compound	unit cell volume (lab-measured) [Å³]
C3H12BN (P21/c, 68 atoms per cell, 93 K, diffraction)	577.7
TmAuSn (MgAgAs type, F-43m, 12 atoms per cell, X-ray powder diffraction)	286.3
LaAl20V2 (Fd-3m, Z = 8, diffraction)	3126
GaAsO4 (α-quartz structure, P3121, Z = 3, 173 K, diffraction)	244.9
RbClO3 (R3m, hexagonal axes, 15 atoms per cell)	262.5
CuBS2 (I-42d, 16 atoms per cell, powder X-ray diffraction)	227.6
V5Si3 (I4/mcm, 32 atoms per cell)	422.9
LaCuO3 (R-3c, hexagonal axes, 30 atoms per cell, diffraction)	346.2
KCl (sylvite, Fm-3m, Z = 4)	247.3
GdFe4P12 (Im-3, Z = 2, diffraction)	473.6
As2PdO6 (P-31m, 9 atoms per cell, 290 K, X-ray powder diffraction)	93.84
BiPO4 (hexagonal, P3121, Z = 3)	272.2
Nb3Ir (Cr3Si type (A15), Pm-3n, Z = 2)	135.5
Eu4Ti3O10 (Sr4Ti3O10 type, I4/mmm, 34 atoms per cell)	427.4
LiOH (tetragonal, P4/nmm, 6 atoms per cell)	55
Ti3Au (Pm-3n, Z = 2, diffraction)	132.3
MoC (γ, P-6m2, 2 atoms per cell, x-ray diffraction)	20.43
CsCaF3 (perovskite, Pm-3m, 5 atoms per cell)	92.35
MnS (β, cF8, F-43m, Z = 4)	175.6
BaMg2H8Os (P42/mmc, 24 atoms per cell, diffraction)	270.1
SmRh (CsCl type, Pm-3m, 2 atoms per cell)	41.57
LiF (rock salt, Fm-3m, 8 atoms per cell)	65.21
CsNpF6 (rhombohedral, R-3, hexagonal axes, Z = 3)	466.8
MnGeO3 (Pbca, Z = 16, diffraction)	975.9